Q: What does r²SCAN give for Mg12Ti3CO13N (No. 156) (remark: the magnetic order is undecided)?
A: The magnetization M is 0.02 μ_B/atom.

Task: estimate the LDA result for Al substituting for Zn in B2 YbZn (Pm-3m) (1 in 16) (remark: doubtful: it includes the strain energy of another functional's geometry).
Answer: substitution energy 0.30 eV

Q: What does HSE06 + spin-orbit coupling give for valence-band holes in BaZn2(BO3)2 (No. 19) (remark: The holes are so heavy that they may hop rather than move in bands, which the calculation assumes)?
A: The 600 K Seebeck coefficient when doped to 1e+18 carriers per cubic centimeter is 846 μV/K, the 600 K Seebeck coefficient when doped to 1e+19 carriers per cubic centimeter is 648 μV/K, the 600 K Seebeck coefficient when doped to 1e+20 carriers per cubic centimeter is 449 μV/K and the 600 K Seebeck coefficient when doped to 1e+21 carriers per cubic centimeter is 248 μV/K.

Task: estimate the r2SCAN + spin-orbit coupling result for Ag2MgGeTe4 (No. 121) (remark: The undoped crystal's own electrons and holes change the coefficient by 10 μV/K or more up to 10¹⁸ per cm³ at 300 K, up to 10¹⁹ at 600 K and up to 10²⁰ at 900 K, and the second set's often at heavier doping and lower temperature too. Those values, of which some even have their sign reversed, hang on the gap, and on giving electrons and holes the same relaxation time. r2SCAN usually makes a gap too narrow. HSE06 gives these bands a gap of 0.60 eV).
Answer: Seebeck coefficient S_a of the undoped material at room temperature -229 μV/K, Seebeck coefficient S_a of the undoped material at 600 K -125 μV/K, Seebeck coefficient S_a of the undoped material at 900 K -67 μV/K, undoped c-axis Seebeck coefficient at room temperature -250 μV/K, undoped c-axis Seebeck coefficient at 600 K -44 μV/K and undoped c-axis Seebeck coefficient at 900 K 56 μV/K

Q: What does r2SCAN+rVV10 give for C13H18BrClO3 (No. 4)?
A: The conduction-band effective mass is 21.00 m₀.

Task: estimate the r²SCAN result for YHfPt6 (P4/mmm).
Answer: formation enthalpy -1.12 eV atom⁻¹

Task: estimate the GGA-PBEsol result for PtPdSi2 (No. 11) (remark: without LO-TO splitting).
Answer: highest Γ-point phonon frequency 394 1/cm

Task: estimate the r²SCAN result for Sc2PdAuGa4 (No. 38).
Answer: formation enthalpy -0.72 eV atom⁻¹

As measured, Ga2Te5 (I4/m) has a smallest direct gap of 1.36 eV (film, optical absorption corrected for scattering).
Task: estimate the rVV10 result for Ga2Te5 (No. 36).
Answer: calculated minimum direct band gap 0.715 eV

Task: estimate the r²SCAN result for Li2GaMnSe4 (No. 10) (ferromagnetic).
Answer: magnetization M 0.49 μ_B/atom

Task: estimate the r2SCAN+U result for Ti24Nb2O53 (No. 5).
Answer: ρ 4.01 g/cm^3 and energy relative to the most stable decomposition products 35 meV atom⁻¹

Q: What does r2SCAN+rVV10 give for YZrBi (No. 129)?
A: The formation enthalpy is -0.72 eV atom⁻¹.

Task: estimate the r2SCAN+U result for Mg3VO4 (No. 13) (300 K).
Answer: wavenumber below which vibrational modes carry 50% of the heat current 136 1/cm and wavenumber below which vibrational modes carry 90% of the heat current 317 1/cm

Q: What does r2SCAN + spin-orbit coupling give for SrCeP2 (No. 166)?
A: The SOC-induced valence-band spin splitting is 0.00 meV, the k-linear spin-splitting coefficient of the valence band is 0.00 eV Å, the spin-splitting energy ΔE (CB) is 0.00 meV and the spin-splitting coefficient α for conduction electrons is 0.00 eV Å.

Q: What does r2SCAN+rVV10 shifted to the HSE06 gap give for C10H13BrN2O4 (No. 4)?
A: The long-wavelength limit of the optical refractive index n_∞ is 1.73, the high-frequency relative permittivity is 2.99, the index of refraction at 589 nm is 1.78, the birefringence in the long-wavelength limit is 0.216, the optical birefringence at 589 nm is 0.273 and the constringence is 17.

Task: estimate the r2SCAN shifted to the HSE06 gap result for LiTaSeS (No. 186).
Answer: long-wavelength limit of the optical refractive index n_∞ 3.32, high-frequency relative permittivity 11.0, index of refraction at 589 nm 4.44, birefringence in the long-wavelength limit 0.689, optical birefringence at 589 nm 1.785 and photon energy hν at the 1 per micron onset of direct absorption 1.99 eV

Task: estimate the r²SCAN result for a largely disordered Ca3Ni/a-HfO2 gate stack, with 4.5 O/nm² at the interface (remark: a learned potential made the glass).
Answer: work function Φ of the detached electrode 2.950 eV

Task: estimate the r2SCAN+rVV10 result for VMoTe2Cl2 (No. 156).
Answer: formation enthalpy -1.03 eV atom⁻¹

Q: What does r²SCAN give for LaY2Mg (No. 123) (remark: metallic, and in good metals electrons carry most of the heat)?
A: The ratio of bulk to shear moduli (K/G) is 1.76, the v_l is 3.75 km/s, the S-wave velocity V_S is 2.13 km/s, the Debye sound velocity v_D is 2.37 km/s, the Debye temperature θ_D is 222 K and the minimum phonon thermal conductivity is 0.44 W/(m K).

Q: What does r²SCAN give for Ba2AgIn3Sn4 (No. 115)?
A: The Im ε_inter at ħω = 3 eV is 16 and the Im ε_inter at ħω = 5 eV is 4.7.

Task: estimate the r2SCAN with HSE06 band edges result for a crystalline Re/a-HfO2 gate stack, with 7 O/nm² at the interface (remark: a learned potential made the glass; doubtful).
Answer: E_F − E_v at the interface 3.089 eV

Q: What does r²SCAN give for Sm3GaO6 (No. 36) (300 K)?
A: The intragranular κ_lat along the a axis (grain size 100 nm) is 2.9 W/(m K), the κ_L ∥ b (within one 100 nm grain) is 2.6 W/(m K) and the κ_L ∥ c (within one 100 nm grain) is 3.8 W/(m K).

Task: estimate the GGA-PBEsol result for the (101) surface of KSrTa2O6 (P4/mmm).
Answer: specific surface energy 1.33 J m⁻²

Task: estimate the r2SCAN+rVV10 result for TlYHgS3 (Cmcm).
Answer: energy above hull (E_hull) 57 meV atom⁻¹, E_coh 3.96 eV atom⁻¹, ρ 6.28 g/cm^3 and spin-orbit-corrected formation energy per atom -1.163 eV atom⁻¹